We ran r2SCAN on CuCNSe in R3m and found that its entropy at 298.15 K is 118.76 J/(mol K). We ran r2SCAN on Zr₂S in P6₃/mmc and found that its entropy at 298.15 K is 87.84 J/(mol K). We ran r2SCAN on Ca₂SeTe in P6̄m2 and found that its entropy at 298.15 K is 158.76 J/(mol K). We ran PBEsol on L11 PtPd and found that its entropy at 298.15 K is 76.20 J/(mol K). When strontiofluorite (SrF₂) (Pnma symmetry before optimization) is calculated with r2SCAN (remark: doubtful: a label or description may not fit the structure that was computed), the entropy at 298.15 K is 80.31 J/(mol K). Experiment gives SrF2 (Fm-3m) a standard entropy of 82.1 J/(mol K) (298 K). When BaPdP in P6₃/mmc is calculated with PET-OMAD-S (machine-learned potential), the entropy at 298.15 K is 122.34 J/(mol K). When Sc₂YN₃ in P3̄m1 is calculated with r2SCAN, the entropy at 298.15 K is 102.84 J/(mol K). We ran PBEsol on tetragonal ZrO₂ and found that its entropy at 298.15 K is 54.90 J/(mol K). Experiment gives ZrO2 (phase not stated) a standard entropy of 12.03 cal/(mol K) (298 K). When Bi₂O₂Se in I4/mmm (at p = 5 GPa) is calculated with r2SCAN, the entropy at 298.15 K is 161.55 J/(mol K). When Bi2O2Se (I4/mmm) is measured, the standard entropy is 180 J/(mol K) (at 298 K, from decomposition pressures). We ran r2SCAN on CaGa2As2 in R-3m and found that its entropy at 298.15 K is 169.00 J/(mol K). We ran PET-OMAD-S (machine-learned potential) on La₂AsTe in P4/mmm and found that its entropy at 298.15 K is 178.96 J/(mol K). When Mg₂SeTe in P3m1 is calculated with PBEsol, the entropy at 298.15 K is 145.80 J/(mol K). We ran PBEsol on BaAgBi in P6̄m2 and found that its entropy at 298.15 K is 155.52 J/(mol K). When BaMg2As2 in I4/mmm is calculated with PET-OMAD-S (machine-learned potential), the entropy at 298.15 K is 178.70 J/(mol K). When B₂AsBi in P4̄m2 is calculated with r2SCAN, the entropy at 298.15 K is 83.88 J/(mol K). When CaLaS₂ in P4/mmm is calculated with PET-OMAD-S (machine-learned potential), the entropy at 298.15 K is 124.40 J/(mol K). When HfAu₂ in I4/mmm is calculated with PET-OMAD-S (machine-learned potential), the entropy at 298.15 K is 134.07 J/(mol K). When SrAg₂Se₂ in P3̄m1 is calculated with r2SCAN, the entropy at 298.15 K is 232.65 J/(mol K). When Pb₃S₂Se in P3̄m1 is calculated with PBEsol, the entropy at 298.15 K is 278.94 J/(mol K). We ran PET-OMAD-S (machine-learned potential) on α-NiS and found that its entropy at 298.15 K is 64.80 J/(mol K). As measured, NiS (trigonal, R3m) has a standard entropy of 53 J/(mol K) (298 K). When B₅N₄P in I4̄ is calculated with PET-OMAD-S (machine-learned potential), the entropy at 298.15 K is 50.44 J/(mol K). When IrPd in P6̄m2 is calculated with PET-OMAD-S (machine-learned potential), the entropy at 298.15 K is 72.56 J/(mol K). When KLiS in P4/nmm is calculated with PET-OMAD-S (machine-learned potential), the entropy at 298.15 K is 88.23 J/(mol K). We ran PET-OMAD-S (machine-learned potential) on SrZrN₂ in R3̄m and found that its entropy at 298.15 K is 88.32 J/(mol K). We ran PBEsol on CaN₂ in I4/mmm and found that its entropy at 298.15 K is 63.27 J/(mol K). When 4H-SiC (at p = 2.5 GPa) is calculated with r2SCAN, the entropy at 298.15 K is 16.064 J/(mol K). As measured, SiC (α, P63mc) at ambient pressure has a standard entropy of 16.6 J/(mol K) (298 K). We ran r2SCAN on D022 NbAl₃ and found that its entropy at 298.15 K is 86.80 J/(mol K). We ran r2SCAN on SrMg₂N₂ in P3̄m1 and found that its entropy at 298.15 K is 97.15 J/(mol K). We ran r2SCAN on BaAgSb in P6̄m2 and found that its entropy at 298.15 K is 143.94 J/(mol K). We ran PET-OMAD-S (machine-learned potential) on CaYSe2 in P4/mmm and found that its entropy at 298.15 K is 139.24 J/(mol K). We ran PBEsol on ZrSiC2 in P63mc and found that its entropy at 298.15 K is 63.48 J/(mol K). We ran r2SCAN on ScInTe₂ in R3̄m and found that its entropy at 298.15 K is 186.24 J/(mol K).